crystal	space group	case	method	theoretical electronic band gap [eV]	measured
Au2CdZn	#123	initial space group Cmmm	PBEsol	0.00	-
BaWAs3	#12	pressure: 3 GPa	HSE06	0.00	-
CsLiTeBr4Cl2	C2	at 2 GPa	sX-LDA	2.94	-
CF-type CaAl2O4	-	pressure: 8 GPa	EV93	5.21	-
InS	#194	-	HSE06+D3	1.70	InS (orthorhombic, Pnnm): band gap 2.07 eV (4.2 K)
Ge2PbC2	#46	-	PBEsol	0.00	-
RbCo2CrCl8	#148	-	r²SCAN+U+rVV10	2.01	-
Ca2GeS3	#164	-	LDA	1.74	-
Cs2KAlCl6	#225	-	HSE06	6.22	-
C11H9BrN2O2	#2	-	HSE06	3.91	-
K3NpSb2Se6	#12	-	HSE06	2.00	-
δ-GaSe	-	+1.2% [1-100] uniaxial strain	HSE06+D3	1.80	GaSe (P63mc): band gap 3.5 eV (film, 1 layer, 77 K, scanning tunnelling spectroscopy)
KNa3Cl4	#65	-	HSE06	6.44	-
MgSc2S3	#164	-	HSE06	0.00	-
CoNi2Zn	#139	-	PBEsol	0.00	-
ε-Cu3Sn	#59	-	TPSS	0.00	Cu3Sn (Cmcm): band gap 0 eV (metallic, no gap)
DyYV2O8	#119	-	HSE06	3.99	-
InGaSTe2	#9	-1.5% biaxial strain in (001), no Poisson relaxation	GW (G0W0@HSE06)	2.48	-
Cd3Hg2S5	#160	-	M08-HX	3.36	-
β-PdCl2	-	-	r²SCAN+rVV10	1.32	-
C14H6Br2S4	#14	-	HSE06	2.38	-
Ru3CoAl4	#139	(110) in-plane biaxial strain of +1%	revTPSS	0.00	-
MnTeI	#59	-	HSE06	0.00	-
NaLiCaBr4	#74	-	HSE06	5.78	-
TiRuCN	#119	-	HSE06	0.00	-
TaNb7AlGaGe2	#1	-	HSE06	0.00	-
Sc2InSe	#194	-	HSE06	0.00	-
AcHTe	#187	-	HSE06	2.76	-
Zr3ScS4	#221	-	HSE06	0.00	-
KLuMo2O8	#60	-	HSE06	4.98	-
zinc-blende CuI	-	-	HSE06+D3	2.74	band gap 2.95 eV (298 K)
Y10Si3Sb3	#189	-	r²SCAN	0.00	-